Compound & Space group & Case & Theory & Remark & Result & experimental value \\
\hline
CsLi$_{2}$I$_{3}$ & No. 115 & - & r²SCAN+rVV10 & - & quadrupole coupling size (Li) 0.012 MHz; highest NQR line (Li) 0.007 MHz & - \\
FrAlS3 & P21/c & - & r²SCAN+rVV10 & - & field gradient Vzz (Fr) -8.84 ×10²¹ V/m²; field gradient's asymmetry (Fr) 0.74; field gradient Vzz (Al) 0.86 ×10²¹ V/m²; field gradient's asymmetry (Al) 0.76; quadrupole coupling size (Al) 3.05 MHz; highest NQR line (Al) 0.839 MHz & - \\
amorphous SiN:H (41 at.% Si, 30 at.% N and 29 at.% H, 2.366 g/cm3) & - & - & r²SCAN with HSE06's shift & a learned potential made the glass; this method failed a lab check: refractive index & refractive index at 633 nm 2.343 & - \\
PbBi$_{2}$O$_{4}$ & No. 4 & - & optB86b-vdW & - & volume 18.2 Å³/atom & - \\
zinc-blende MgSe & F-43m & - & r²SCAN+rVV10 with HSE06 band edges & - & p type limit above valence band 0.36 eV; n type limit below conduction band -0.71 eV & - \\
B2SeS2 & I41md & - & DFT-r2SCAN & - & mean on site force constant (B) 242 N/m; mean on site force constant (Se) 172 N/m; mean on site force constant (S) 249 N/m & - \\
Fm-3m Ca(111) on R-3m Bi2Te2S(0001) & - & - & r²SCAN+rVV10 & this method failed a lab check: work of separation & work of separation 2.83 J/m² & - \\
KSi (potassium silicide) & No. 218 & - & DFT-r2SCAN & - & volume 31.4 Å³/atom & volume = 31.40 Å³/atom (293 K, diffraction) \\
KNaSi$_{2}$O$_{5}$ & No. 14 & T = 300 K & DFT-r2SCAN & - & cubic forces at classical thermal displacements percent of harmonic 14; four phonon percent of heat carrying phonons scattering 12; tunnelling percent of conductivity 19 & - \\
La$_{2}$Fe$_{4}$Co$_{13}$ & No. 160 & - & DFT-r2SCAN & - & nearest neighbours (Fe–Co) 2.30 Å; nearest neighbours (Co–Co) 2.36 Å; nearest neighbours (La–Co) 3.02 Å & - \\
BiSbS$_{3}$ & No. 62 & - & DFT-r2SCAN & - & r2SCAN gap without the coupling 1.52 eV & - \\
Ba$_{4}$SeTe$_{3}$ & No. 47 & external pressure of 4.5 GPa & DFT-r2SCAN & - & static permittivity 10.8 & - \\
Ru$_{5}$Ge & No. 10 & +2% strain applied along the [010] axis & DFT-HSE06 & - & lowest optical phonon at the zone centre (negative if imaginary) -26.55 cm⁻¹ & - \\
Ag$_{3}$Al & No. 44 & - & DFT-HSE06 & - & lowest optical phonon at the zone centre (negative if imaginary) 52.51 cm⁻¹ & - \\
Sr$_{3}$CaCu$_{4}$O$_{8}$ & No. 47 & - & r²SCAN+U & - & nearest neighbours (Cu–O) 1.91 Å; nearest neighbours (Ca–O) 2.49 Å; nearest neighbours (Sr–O) 2.58 Å & - \\
Gd$_{2}$Al$_{3}$ & No. 43 & (110) surface & DFT-r2SCAN & - & surface energy 1.24 J/m2 & - \\
C4H4N8O2 & P21/c & - & r²SCAN+rVV10 & - & mean Bader charge (C) 1.52 e; mean Bader charge (H) 0.37 e; mean Bader charge (O) -1.24 e; mean Bader charge (N) -0.63 e & - \\
Cu$_{2}$ZnSiTe$_{3}$S & No. 8 & vanadium atom occupying a silicon lattice site & the study of a defect (r²SCAN, along one configuration coordinate) & - & width of the defect's emission band at half its height, at 300 K 0.16 eV & - \\
monoclinic tungsten trioxide & No. 14 & - & r²SCANh & - & lattice constant a 7.320 Å; lattice constant b 7.553 Å; lattice constant c 10.595 Å; cell angle β 133.11 degrees & a = 7.297, b = 7.528, c = 7.68 Å (monoclinic, powder, P21/n setting, XRD Rietveld refinement, on the paper's own axes) \\
V5Se4 & C2/m & - & DFT-r2SCAN & - & states at the Fermi level per eV per atom of its element (V 3d) 0.035; states at the Fermi level per eV per atom of its element (Se 4p) 0.005 & - \\
Hf$_{4}$SnC$_{2}$Te & No. 187 & - & DFT-r2SCAN & - & electrons per atom (filled shells, Hf 5d) 3.0; electrons per atom (filled shells, Sn 5s) 1.4; band centre from the Fermi level (filled shells, Sn 5s) -7.74 eV; electrons per atom (filled shells, Sn 5p) 2.8; band centre from the Fermi level (filled shells, Sn 5p) -3.11 eV; electrons per atom (filled shells, C 2p) 3.3 & - \\
Y$_{5}$SnGe$_{2}$ & No. 140 & - & DFT-r2SCAN & - & states at the Fermi level 0.65 per eV per atom & - \\
GaB$_{2}$NP$_{2}$ & No. 156 & - & DFT-PBEsol & - & elastic constant C13 55.87 GPa; elastic constant C33 405.2 GPa; elastic constant C44 107.5 GPa; Poisson's ratio (Hill average) 0.188; Vickers hardness (empirical estimate) 19.90 GPa; longitudinal speed of sound in a polycrystal 9.302 km/s & - \\
amorphous Ti0.7Al0.3O1.85 on InGaP2 & - & - & dielectric-dependent PBE0 & a learned potential made the glass; this method failed its lab check & theoretical insulator gap 5.290 eV & - \\
Y$_{8}$NTe$_{3}$S$_{3}$ & No. 166 & - & r²SCAN+rVV10 & - & unscreened plasma energy of free electrons 2.21 eV; least unscreened plasma energy over polarisations 1.05 eV; lowest plasmon 16.21 eV; sunlight absorbed by an opaque piece 52 %; daylight through a 10 nm film 44 %; width of hyperbolic range 0.00 eV & - \\
BaAg$_{2}$ & No. 191 & - & DFT-r2SCAN & metallic, and in good metals electrons carry most of the heat & electronic thermal conductivity by Wiedemann Franz at 300 K 52 W/(m K); bulk over shear modulus 2.26; longitudinal sound speed 2.98 km/s; transverse sound speed 1.57 km/s; mean sound speed 1.76 km/s; Debye temperature 169 K; minimum lattice thermal conductivity 0.36 W/(m K) & - \\
P-4m2 HgCdTe$_{2}$(001) [zincblende (100)]/I-42m Cu$_{2}$CdSnTe$_{4}$(001) & - & - & r²SCAN+rVV10 with HSE06 band edges & - & valence offset (film less substrate) 0.141 eV; conduction offset (film less substrate) 0.0609 eV & - \\
stannite-type copper magnesium tin selenide & - & - & DFT-r2SCAN & - & energy above hull 20 meV/atom; cohesive energy 3.47 eV/atom; density 5.06 g/cm³; formation energy with spin-orbit coupling -0.614 eV/atom & density = 5.188 g/cm³ (tetragonal, polycrystal, directly measured) \\
Ba$_{6}$Hf$_{5}$S$_{16}$ & No. 139 & - & r²SCAN+rVV10 shifted to the HSE06 gap & - & refractive index at long wavelengths 2.66; electronic permittivity 7.07; refractive index at 589 nm 3.10; birefringence at long wavelengths 0.009; birefringence at 589 nm 0.001; onset of direct absorption at 1 per μm 1.96 eV & - \\
MgPuO4 & P21/c & - & r²SCAN+U & - & other spins edge below the valence band top 0.56 eV; other spins edge above the conduction band bottom 0.88 eV & - \\
Mg7NiO8 & P4/mmm & - & r²SCAN+U & - & shear modulus 132 GPa; Young's modulus 315 GPa; Poisson ratio 0.19; density 3.99 g/cm³; hydrostatic bulk modulus 171 GPa; universal anisotropy index 0.09 & - \\
Ga$_{2}$CrMoO$_{6}$ & No. 15 & (110) surface, outermost layer O, subsurface Cr, from the bulk band edges & DFT-HSE06 & - & surface ionization energy 5.59 eV & - \\